Calculated properties

SrCa$_{2}$Mg$_{6}$N$_{6}$ (P-3m1, No. 164) by an independent-particle absorption spectrum (r2SCAN, shifted to HSE06's gap) => birefringence at 589 nm 0.097, refractive index at 589 nm 2.33, calculated height of the onset of absorption above the band gap 0.05 eV
PbSiSe$_{3}$ (R3m, No. 160), gallium substitutional on lead (Ga$_{\mathrm{Pb}}$), 14.3% Ga-doped by rev-vdW-DF2 => lattice constant a 3.668 Å, lattice constant c 32.79 Å, mean distance from the doped site to its 3 nearest neighbours 2.332 Å, change in volume per atom 0.793 %
zinc-blende BP (F-43m), +0.75% biaxial strain in the (110) plane by DFT-PBEsol => density 2.966 g/cm³, mean distance to the nearest neighbour 1.962 Å, shortest distance from P to its first shell of neighbours 1.962 Å, longest distance from P to its first shell of neighbours 1.970 Å, strain normal to the (110) plane -0.191 % [experiment: unstrained BP (cubic, F-43m): density 2.97 g/cm³ (theoretical density)]
MgGeN2 (R3m), -1.5% biaxial strain in the (0001) plane by DFT-PBEsol (remark: doubtful) => calculated smallest direct gap 0.388 eV [experiment: MgGeN2 (Pna21): band gap 4.28 eV (film, optical transmittance)]
CdHgS2 (Cm) by PET-OMAD-S (machine-learned potential) => volume 25.0 Å³/atom
GeO$_{2}$ (I-4, No. 82) by DFT-PBE => volume 24.3 Å³/atom [experiment: GeO2 (P42/mnm): volume 9.23 Å³/atom (diffraction)]
SnClF (Pnma) by r2SCAN+rVV10, from the elastic constants => longitudinal sound speed of a polycrystal 2.89 km/s, shear sound speed of a polycrystal 1.64 km/s, Debye temperature from the elastic constants 187 K
LiAg (P4/nmm, No. 129), 2/2 SL by DFT-PBEsol => resistivity times mean free path, ρλ (along c) 14.27 10⁻¹⁶ Ω m²
Na3TaO4 (C2/m) by DFT-r2SCAN => electronic permittivity 2.67, lowest optical vibration at Γ 55 cm⁻¹, highest vibration at Γ, with the longitudinal shift 810 cm⁻¹
TiCoCu$_{2}$ (P4mm, No. 99) by MACE-MPA-0 (machine-learned potential) => lowest optical phonon at the zone centre (negative if imaginary) 140.7 cm⁻¹
VTaC$_{2}$ (P-6m2, No. 187) by DFT-PBEsol => resistivity times mean free path, ρλ (in the basal plane) 11.00 10⁻¹⁶ Ω m², resistivity times mean free path, ρλ (along c) 5.786 10⁻¹⁶ Ω m²
ZrTi2C3 (I4/mmm) by DFT-r2SCAN (remark: doubtful) => Drude plasma energy (mean over directions) 2.949 eV, Drude plasma energy (in the basal plane) 2.795 eV
tetragonal ZrH$_{2}$ by DFT (LDA) => resistivity times mean free path, ρλ (in the basal plane) 19.83 10⁻¹⁶ Ω m², resistivity times mean free path, ρλ (along c) 17.85 10⁻¹⁶ Ω m²
Hf2TiNbN4 (I-4m2) by DFT-r2SCAN => formation energy -1.70 eV/atom
KCrTe$_{2}$ (R-3m, No. 166) by DFT-HSE06 => calculated band gap 0.70 eV
K$_{2}$Hf(AsO$_{4}$)$_{2}$ (P-3, No. 147) by DFT-r2SCAN => volume 17.1 Å³/atom